Simulation summary

crystal & symmetry & system & functional & remark & result \\
\hline
Sb6Se2Te7 & Cm & nanosheet, 1-layer & mTASK & - & computed band gap 1.23 eV \\
Mg5Ni6Ga & Immm & - & r2SCAN & - & states at the Fermi level per eV per atom of its element (Ni 3d) 0.39; states at the Fermi level per eV per atom of its element (Ga 4s) 0.046; states at the Fermi level per eV per atom of its element (Ga 4p) 0.36 \\
ZrTaSi & Pnma & - & r2SCAN & - & volume 17.9 Å³ per atom \\
TiNbSnC & P-3m1 & - & r2SCAN & - & interband ε2 (0.5 eV) 54; interband ε2 (0.75 eV) 48; interband ε2 (1 eV) 38; interband ε2 (1.25 eV) 24; interband ε2 (1.5 eV) 21; interband ε2 (2 eV) 14 \\
Lu3TlC & Pm-3m & - & r2SCAN & - & colour CIELAB (L*) 73; colour CIELAB (a*) 2; colour CIELAB (b*) 4; colour CIELAB (C*) 4 \\
La2Ru3 & Fdd2 & - & r2SCAN & - & reflectance (450 nm) 58 %; reflectance (550 nm) 59 %; reflectance (633 nm) 59 %; reflectance (650 nm) 59 % \\
Er2Pt/Ge(001) Schottky contact & - & - & r2SCAN & - & interface energy -0.74 J/m² \\
RbTa(PO4)2 & C2/m & - & r2SCAN & - & electron density of states mass 2.4 m_e; effective density of conduction states at 300 K 9.3e+19 per cm³; distance to the next conduction band 0.16 eV; hole mass 4.3 m_e; hole density of states mass 5.8 m_e; effective density of valence states at 300 K 3.5e+20 per cm³ \\
Ti3P-type Nb3Si & P42/n & pH: 7 & a Pourbaix diagram (r2SCAN, with tabulated energies of ions and oxides) & - & driving force to decompose in water at pH 7 and 0 V 2.79 eV per atom; share of its atoms other than O and H that dissolve or leave as gas at pH 7 and 0 V 25 %; volume of the solids with oxygen that it turns into at pH 7 and 0 V, over its own 1.9 \\
CeTiF6 & Immm & - & r2SCAN+U & - & site moments (Ce) 0.94 μB; site moments (Ti) 0.72 μB \\
LiTl2CuSe2 & Ibam & - & r2SCAN+rVV10 & - & nearest neighbours (Cu–Se) 2.51 Å; nearest neighbours (Li–Se) 2.54 Å; nearest neighbours (Tl–Se) 3.16 Å \\
sodium hexafluoroiridate(IV) (Na2IrF6) & P-31m & Ir_i^×, cell size N_atoms = 27 & TM & - & net spin moment of the cell 0.001 μB; largest spin moment on one atom 0.000 μB \\
NiGeTeO6 & P-31c & calculated at 600 K & r2SCAN+U & - & frequency below which heat is carried in 100 nm grains (50%) 102 cm-1; frequency below which heat is carried in 100 nm grains (90%) 288 cm-1 \\
defect chalcopyrite HgAl2Se4 & I-4 & Al_i & r2SCAN with HSE06 band edges & further charges may be stable & transition level above valence band (+3/+1) 2.12 eV; transition level below conduction band (+3/+1) 0.29 eV \\
NaYTiO4 & Pbcm & - & r2SCAN & - & computed band gap 2.97 eV \\
La4SiSbSe2 & P2/m & - & r2SCAN+rVV10 & - & elastic constant (C44) 52.8 GPa; elastic constant (C55) 51.7 GPa; elastic constant (C66) 39.1 GPa; elastic constant (C15) -21.5 GPa; elastic constant (C25) 19.1 GPa; elastic constant (C35) 0.2 GPa \\